Task: estimate the DFT-HSE06 result for SrCa2SnBr8 (space group P2/m).
Answer: calculated band gap Eg 3.99 eV

Q: What does DFT (LDA) give for Cs2KMoCl6 (space group Fm-3m)?
A: The net spin moment is 0.30 μB/atom.

Q: What does DFT-r2SCAN give for Ag2TiV2S6 (space group C2/m)?
A: The avg. Bader vol. (Ag) is 26.9 Å3, the avg. Bader vol. (Ti) is 8.9 Å3, the avg. Bader vol. (V) is 9.4 Å3 and the avg. Bader vol. (S) is 24.3 Å3.

Q: What does DFT-r2SCAN give for HfNi3Pt4 (space group I4/mmm)?
A: The size of the spin moment per platinum atom with spin-orbit interaction included is 0.17 Bohr magnetons and the total spin magnetic moment with spin-orbit coupling is 2.62 μB per formula unit.

Q: What does DFT-r2SCAN give for NbCo4Cu (space group F-43m)?
A: The number of electrons in occupied 4d states per Nb atom is 4.5, the EF-referenced center of mass of the occupied Nb 4d partial DOS is -2.98 eV, the number of electrons in occupied 3d states per Co atom is 7.8, the EF-referenced center of mass of the occupied Co 3d partial DOS is -2.92 eV, the number of electrons in occupied 3d states per Cu atom is 9.7 and the EF-referenced center of mass of the occupied Cu 3d partial DOS is -3.11 eV.

When CdCN2 (R-3m) is measured, the volume is 13.10 Å³/atom (diffraction).
Q: What does AFQMC on the volume (with the RPA's size correction) give for CdCN2 (space group R-3m)?
A: The B_AFQMC is 98.9 GPa, the AFQMC equilibrium volume is 13.05 Å3/atom and the ΔV/V (AFQMC − DFT) is -1.2 %.

Task: estimate the r2SCAN+rVV10 result for RbCaSb (space group P4/nmm) (at 300 K).
Answer: κ_lat (a axis) 2.0 W/m·K, phonon thermal conductivity along b 2.0 W/m·K and κL along c 1.1 W/m·K

Q: What does DFT-r2SCAN give for BaCa4Au2 (space group P2_1/m)?
A: The ρλ along the worst axis is 31.7 ×10⁻¹⁶ Ω m².

Q: What does DFT-r2SCAN give for MoNi6Cu (space group P4/mmm)?
A: The 11 component of the elastic stiffness tensor in Voigt notation is 312 GPa, the 12 component of the elastic stiffness tensor in Voigt notation is 185 GPa, the 13 component of the elastic stiffness tensor in Voigt notation is 192 GPa, the 33 component of the elastic stiffness tensor in Voigt notation is 300 GPa, the 44 component of the elastic stiffness tensor in Voigt notation is 143 GPa and the 66 component of the elastic stiffness tensor in Voigt notation is 124 GPa.

Q: What does BLYP give for TiAgB (space group Cmcm)?
A: The electronic density of states near the Fermi level (within about 0.2 eV) is 0.435 states/eV per atom.

Task: estimate the DFT-r2SCAN result for Y3ONSe2 (space group C2/m).
Answer: number of electrons in occupied 4p states per Se atom 4.8 and band center ε_4p − E_VBM of occupied Se states -1.84 eV

Task: estimate the r2SCAN with HSE06 band edges result for As vacancy in Ta4Co5As5 (space group I-4) (site 2c at 0 0.5 0.25) (remark: further charges may be stable).
Answer: transition level ε(0/+1) measured from the VBM 1.18 eV, transition level ε(0/+1) measured down from the CBM 0.70 eV, transition level ε(−1/0) measured from the VBM 1.36 eV, transition level ε(−1/0) measured down from the CBM 0.52 eV, transition level ε(−2/−1) measured from the VBM 1.59 eV and transition level ε(−2/−1) measured down from the CBM 0.29 eV

Q: What does MS1 give for Ag2HgGeS2Se2 (space group C2) (remark: doubtful: the gap is so narrow that the bands may be inverted)?
A: The directional harmonic mean hole mass ⟨1/mh*⟩⁻¹ is 0.258 m_e.

Q: What does DFT-r2SCAN give for Ti2AgIn4 (space group I4/mmm)?
A: The V/N is 21.8 Å3/atom.

Task: estimate the optPBE-vdW result for a Ru dopant on a Co site (Ru_Co) in Mn2Fe5Co (space group I4/mmm) (1 in 4).
Answer: electronic density of states near the Fermi level (within about 0.4 eV) 1.294 states/eV per atom, near-EF spin polarization 28.62 %, total magnetic moment per cell 65.77 Bohr magnetons and largest on-site spin moment 2.346 Bohr magnetons

Q: What does r2SCAN+U give for Zn2Fe(PO4)2 (space group P-1) (at 300 K)?
A: The median mean free path Λ of thermal energy carriers is 22 nm, the thermal-conductivity-weighted median phonon group velocity is 3.0 km s⁻¹ and the κ-weighted median phonon relaxation time is 6.1 ps.

Q: What does DFT-r2SCAN give for AuInS2 (space group P63/mmc) (at 600 K)?
A: The upper cut-off frequency enclosing 50% of the integrated spectral thermal conductivity κ(ω) for 100 nm grains is 55 cm^-1 and the upper cut-off frequency enclosing 90% of the integrated spectral thermal conductivity κ(ω) for 100 nm grains is 134 cm^-1.

Q: What does LAK give for Mg4RhAg (space group P4/mmm) (at 4.5 GPa)?
A: The electronic density of states near the Fermi level (within about 0.2 eV) is 0.267 states/eV per atom.

Q: What does HSE06+SOC give for Cd0.25Mg0.75S0.625Te0.375/ZnTe0.875Se0.125 on a (001) GaSb substrate?
A: The CBO (ZnTe0.875Se0.125 relative to Cd0.25Mg0.75S0.625Te0.375) is 0.131 eV, the VBO (Cd0.25Mg0.75S0.625Te0.375 relative to ZnTe0.875Se0.125) is -0.731 eV, the calculated band gap Eg of Cd0.25Mg0.75S0.625Te0.375 is 2.406 eV and the calculated band gap Eg of ZnTe0.875Se0.125 is 1.806 eV.

Experiment gives LiCl (Fm-3m) a bulk modulus of 29.68 GPa (NaCl structure, ultrasonic).
Task: estimate the DFT-r2SCAN result for B1 LiCl.
Answer: dE_g/dP 180 meV/GPa, calculated change in band gap per unit volumetric strain -6.28 eV, calculated hydrostatic deformation potential of the lowest direct gap (dE/d ln V) -6.28 eV and hydrostatic bulk modulus 34.8 GPa

Q: What does DFT-HSE06 give for ordered Hf2.5Zr0.5ZnO (space group Amm2)?
A: The calculated band gap Eg is 0.00 eV.

Task: estimate the DFT-r2SCAN result for Y2Au2Al (space group Cmmm).
Answer: V/N 22.5 Å3/atom

Q: What does DFT-r2SCAN give for amorphous Co65Nb20Si15 (at.%) (remark: a learned potential made the glass)?
A: The specific heat capacity in the harmonic approximation at 100 K is 0.215 J/g·K, the specific heat capacity in the harmonic approximation at 150 K is 0.292 J/g·K, the specific heat capacity in the harmonic approximation at 200 K is 0.334 J/g·K, the specific heat capacity in the harmonic approximation at 250 K is 0.357 J/g·K, the specific heat capacity in the harmonic approximation at 300 K is 0.371 J/g·K and the specific heat capacity in the harmonic approximation at 400 K is 0.386 J/g·K.

Task: estimate the DFT-r2SCAN result for RhPd6Ag (space group P4/mmm).
Answer: optical dielectric constant (real part, 633 nm) -17 and ε″(633 nm) 22